First-principles data

Bi1 Mg1 Zn1 in C2/m, No. 12 by r2SCAN+rVV10 -> volume-specific absorption cross-section σ<sub>abs</sub>/V of a small sphere in H₂O (400–700 nm) 11 μm²/μm³, volume-specific absorption cross-section σ<sub>abs</sub>/V of a small sphere in H₂O (700–1350 nm) 2.9 μm²/μm³
Fe6 P4 Ta1 in P-6m2, No. 187 by r²SCAN -> V/N 11.6 Å³/atom
Al2 Ce1 O6 Y1 in Imm2, No. 44 by r2SCAN+U -> conduction-band effective mass 12.00 m₀
Ca1 La1 O6 Sr1 Ta1 in Cm, No. 8 by r²SCAN -> V/N 14.7 Å³/atom
Pd7 Te1 in Fm-3m, No. 225 by r²SCAN (remark: metallic, and in good metals electrons carry most of the heat) -> K/μ 6.38, longitudinal sound velocity v<sub>L</sub> 4.19 km/s, transverse acoustic velocity 1.51 km/s, average elastic wave velocity v<sub>m</sub> 1.71 km/s, Θ<sub>D</sub> 204 K, theoretical minimum κ<sub>L</sub> 0.64 W/m·K
Cl6 Cu2 Na2 Tl1 in P-1, No. 2 by HSE06 -> theoretical E<sub>g</sub> 0.16 eV
Mn1 O8 Sn2 Te1 in Cmmm, No. 65 by r2SCAN+U -> theoretical E<sub>g</sub>^SOC 0.00 eV
Au5 Cu6 Mn1 in Immm, No. 71 by r²SCAN -> N(E<sub>F</sub>) including spin-orbit coupling 0.33 per eV per atom
theta-alumina in C2/m, No. 12, N<sub>O</sub>-H<sub>i</sub> associate by HSE06 -> M<sub>tot</sub> (q = +2) 0 μ_B, M<sub>tot</sub> (q = 0) 0 μ_B, M<sub>tot</sub> (q = -2) 0 μ_B
AmTiSiO5 in Cc by r2SCAN+U -> distance between the nearest silicon and oxygen atoms 1.63 angstrom, distance between the nearest titanium and oxygen atoms 1.88 angstrom, distance between the nearest americium and oxygen atoms 2.34 angstrom
Ba1 Se3 Si1 in C2/m, No. 12 by r2SCAN and r2SCAN+rVV10 -> maximum polar-mode LO frequency ω<sub>LO</sub> 498 cm-1
S1 Te1 Zr1(001) surface in P2<sub>1</sub>/m, No. 11 by r2SCAN+rVV10 -> work function Φ 5.15 eV
Ca1 Ni5 Zn7 in Imm2, No. 44 by r²SCAN -> real part of the dielectric constant at a wavelength of 633 nm -7.4, imaginary relative permittivity (2nk) at 633 nm 18
LaPdCu2 in Cmcm by r²SCAN -> N(E<sub>F</sub>) 0.40 per eV per atom
Sr6SnO8 in Fm-3m, Sn vacancy by r2SCAN with HSE06 band edges -> photoluminescence linewidth at 300 K for recombination of a conduction-band electron with the defect in charge state -1 0.46 eV
Ge1 Si3 in P-4m2, No. 115, holes by HSE06+SOC -> maximum PF/τ at 300 K 12 ×10¹⁰ W/(m K² s), maximum PF/τ at 600 K 38 ×10¹⁰ W/(m K² s), maximum PF/τ at 900 K 69 ×10¹⁰ W/(m K² s)
C<sub>16</sub>H<sub>13</sub>NO<sub>2</sub>S in Cc, No. 9 by r2SCAN+SOC -> r²SCAN bandgap including SOC 2.40 eV
Rh3 Si2 Y3 in Pnma, No. 62 by r²SCAN -> Y 4d PDOS at E<sub>F</sub> (states/eV/Y atom) 0.60, Rh 4d PDOS at E<sub>F</sub> (states/eV/Rh atom) 0.31, Si 3p PDOS at E<sub>F</sub> (states/eV/Si atom) 0.32
O6 Pb1 Te2 Tl2 in R-3m, No. 166 by r2SCAN+rVV10 -> conduction-band effective mass 0.51 m₀
C2/c LiTa3O8(010) on P63mc AlN(10-10) by r2SCAN+rVV10 -> work of interfacial separation 2.58 J m-2, shortest interatomic distance across the interface 1.83 angstrom, interface dipole potential -0.33 eV
Ge1 Nb1 Rh1 in F-43m, No. 216, holes by HSE06+SOC -> thermopower at 300 K for a doping level of 1e+18 cm⁻³ 571 μV/K, thermopower at 300 K for a doping level of 1e+19 cm⁻³ 375 μV/K, thermopower at 300 K for a doping level of 1e+20 cm⁻³ 200 μV/K, thermopower at 300 K for a doping level of 1e+21 cm⁻³ 101 μV/K
C1b MgAgAs by r²SCAN -> V/N 20.7 Å³/atom; vs experiment: volume 20.25 Å³/atom (diffraction)
Al2 N4 Sc1 Y1 in C2/m, No. 12 by PBEsol -> formation energy per atom -1.52 eV per atom
H1 Se1 Ta1 in P-3m1, No. 164 by r2SCAN+rVV10 -> N(E<sub>F</sub>) including spin-orbit coupling 0.16 per eV per atom